First-principles data

SrCa<sub>2</sub>P<sub>2</sub> in P-3m1, no. 164 was studied in AM05, where its elastic Debye temperature equals 319.7 K.

Ag<sub>5</sub>In<sub>2</sub>F<sub>12</sub> in C2/m, no. 12 was studied in HSE, where its sizes of the largest moments within atomic spheres (Ag) equals 0.61 μB.

Within GGA-PBEsol, the (10-17) face of Cr<sub>3</sub>Re<sub>2</sub>C<sub>4</sub> in R3m, no. 160 (no spin) is found to have a surface energy of 3.5 J/m2.

Within r²SCAN, Gd<sub>4</sub>MgRh in F-43m, no. 216 is found to have a magnetisation of 0.26 T and a spin polarisation at Fermi level of 2 %.

ScTeBr in Pmmn, no. 59 was studied in r2SCAN+rVV10, where its mean Bader basin volume (Sc) equals 11.3 Å³, its mean Bader basin volume (Te) equals 41.3 Å³ and its mean Bader basin volume (Br) equals 38.1 Å³.

Within r2SCAN+U, BaMo<sub>2</sub>(PO<sub>4</sub>)<sub>3</sub> in R-3c, no. 167 is found to have a states at the Fermi level of 0.16 per eV per atom.

Ag2MoO4 in Fd-3m was studied in B3LYP, where its electronic permittivity equals 4.05.

KErP<sub>2</sub>S<sub>7</sub> in P2<sub>1</sub>/c, no. 14 was studied in r²SCAN, where its shear modulus equals 12.7 GPa, its Young's modulus equals 32.4 GPa, its Poisson ratio equals 0.27, its density equals 3.09 g/cm³, its hydrostatic bulk modulus equals 23.0 GPa and its universal anisotropy index equals 1.0.

The (110) face of YNiIn<sub>2</sub> in I4mm, no. 107 was studied in r²SCAN (remark: on (110), C next to Ni, H to In, Ni and Y), where its energy of CH4's fragments side by side in r2SCAN equals 0.39 eV.

Within r2SCAN with HSE06 band edges, a Fe interstitial defect in ceria (CeO<sub>2</sub>) in Fm-3m, no. 225 (in the growth that favours it most) (remark: further charges may be stable) is found to have a formation energy with Fermi level at valence band top (charge +4) of -5.16 eV, a formation energy with Fermi level at valence band top (charge +3) of -4.25 eV and a formation energy with Fermi level at valence band top (charge +2) of -2.82 eV.

Within r²SCAN, Sc2Hf3Ge4 in Pnma is found to have a formation energy of -0.8 eV/atom.

YVO4 in Cmcm was studied in r²SCAN, where its static dielectric constant equals 12. Measurements on YVO4 (I41/amd) find a static permittivity of 9.9 (polycrystal, microwave dielectric measurement).

RbTl4Br2Cl3 in Immm was studied in r2SCAN + SOC, where its valence spin splitting equals 0.00 meV, its valence spin splitting coefficient α equals 0.00 eV Å, its conduction spin splitting equals 0.00 meV and its conduction spin splitting coefficient α equals 0.00 eV Å.

Au3Ag4Si in P4/mmm (at 9 GPa) was studied in GGA-PBEsol, where its volume equals 16 Å³/atom.

ScMnGe in P-62m, no. 189 was studied in r²SCAN, where its largest spin moment within a sphere equals 3.55 μB.

Within r²SCAN, WNiP in P-62m is found to have a phonon energy below which half of the resistivity at 77 K lies of 14 meV.

K<sub>3</sub>Sc<sub>2</sub>CrSe<sub>6</sub> in C2/m, no. 12 was studied in r2SCAN+rVV10, where its mean Bader basin volume (K) equals 20.7 Å³, its mean Bader basin volume (Sc) equals 10.8 Å³, its mean Bader basin volume (Cr) equals 11.2 Å³ and its mean Bader basin volume (Se) equals 33.9 Å³.

Within HSE, Na2BaWF8 in P-1 is found to have a sizes of the largest moments within atomic spheres (W) of 0.91 μB.

Electrons as charge carriers in RbTlO<sub>2</sub> in R-3m, no. 166 was studied in HSE06 + SOC, where its highest power factor over relaxation time (300 K) equals 2.3 ×10¹⁰ W/(m K² s), its highest power factor over relaxation time (600 K) equals 6.2 ×10¹⁰ W/(m K² s) and its highest power factor over relaxation time (900 K) equals 11 ×10¹⁰ W/(m K² s).

Within r²SCAN, crystalline WZrC2 on amorphous HfO2 with 2 O/nm² between them (remark: a learned potential made the glass; this method failed its lab check) is found to have an effective work function of 4.760 eV.

Ca<sub>6</sub>P<sub>3</sub>N in R-3, no. 148 (at 300 K) was studied in r2SCAN+rVV10, where its frequency below which heat is carried in 100 nm grains (50%) equals 62 cm-1 and its frequency below which heat is carried in 100 nm grains (90%) equals 167 cm-1.

La<sub>2</sub>Rh<sub>4</sub>PdAs<sub>3</sub> in P-4m2, no. 115 was studied in GGA-PBEsol, where its density equals 9.369 g/cm³, its mean distance to the nearest neighbour equals 2.574 Å, its lattice constant a equals 4.137 Å, its lattice constant c equals 10.57 Å and its mean distance from the Pd site to its 4 nearest neighbours equals 2.587 Å.

Within GGA-PBEsol, Cs2Rb2BeAs2 in R-3m is found to have a mean electron effective mass of 0.26 m_e.

Within GGA-PBEsol, TaAuZn<sub>4</sub> in P6/mmm, no. 191 is found to have a lowest optical phonon at the zone centre (negative if imaginary) of 60.96 cm⁻¹, a resistivity from phonons at 300 K (in the basal plane) of 31.37 μΩ cm, a resistivity from phonons at 300 K (along c) of 17.04 μΩ cm, an electron-phonon coupling constant λ of 0.462 and an electrons' mean free path at 300 K of 5.628 nm.

Electrons in As2TeSe2 in R-3m was studied in r2SCAN + SOC (remark: The undoped crystal's own electrons and holes change the coefficient by 10 μV/K or more up to 10¹⁹ per cm³ at 600 K and up to 10¹⁹ at 900 K, and the second set's often at heavier doping and lower temperature too. Those values hang on the gap, and on giving electrons and holes the same relaxation time. r2SCAN usually makes a gap too narrow. HSE06 gives these bands a gap of 0.52 eV), where its Seebeck coefficient at 600 K (doping 1e+18 per cm³) equals -203 μV/K, its Seebeck coefficient at 600 K (doping 1e+19 per cm³) equals -270 μV/K, its Seebeck coefficient at 600 K (doping 1e+20 per cm³) equals -156 μV/K and its Seebeck coefficient at 600 K (doping 1e+21 per cm³) equals -70 μV/K.

An O vacancy defect in Ca<sub>6</sub>HfO<sub>8</sub> in Fm-3m, no. 225 (site 24e at 0.22 0 0, in the growth that favours it most) was studied in r2SCAN with HSE06 band edges (remark: further charges may be stable), where its formation energy with Fermi level at valence band top (charge +2) equals -5.68 eV, its formation energy with Fermi level at valence band top (charge +1) equals -2.93 eV and its formation energy with Fermi level at valence band top (charge 0) equals 1.29 eV.

Within HSE06 + SOC, holes in CsBr3 in Pnma is found to have a Seebeck coefficient at 300 K (doping 1e+18 per cm³) of 702 μV/K, a Seebeck coefficient at 300 K (doping 1e+19 per cm³) of 503 μV/K, a Seebeck coefficient at 300 K (doping 1e+20 per cm³) of 306 μV/K and a Seebeck coefficient at 300 K (doping 1e+21 per cm³) of 118 μV/K.

Zn<sub>2</sub>GeF<sub>8</sub> in C2/m, no. 12 was studied in r²SCAN, where its bulk modulus equals 81 GPa.

Within r2SCAN with HSE06 band edges, Ga-site Mg in GaAlP<sub>2</sub> in P-4m2, no. 115 (in the growth that favours it most) is found to have a formation energy with Fermi level at valence band top (charge +1) of 2.35 eV, a formation energy with Fermi level at valence band top (charge 0) of 1.62 eV and a formation energy with Fermi level at valence band top (charge -1) of 1.69 eV.

Within r²SCAN, Hf<sub>15</sub>MoC<sub>16</sub> in R-3m, no. 166 is found to have a shear modulus of 197 GPa and a Young's modulus of 469 GPa.

Within HSE, MgIn<sub>2</sub>Ru<sub>3</sub>Co<sub>6</sub>C<sub>3</sub> in C2/m, no. 12 is found to have a density of states within about 0.4 eV of the Fermi level of 0.266 states/eV per atom, a spin polarisation near the Fermi level of 3.49 % and a largest spin moment on one atom of 1.597 μB.

Within r2SCAN+rVV10, TiSnSe4 in P2/m is found to have a mean Bader basin volume (Ti) of 9.8 Å³, a mean Bader basin volume (Sn) of 16.5 Å³ and a mean Bader basin volume (Se) of 30.4 Å³.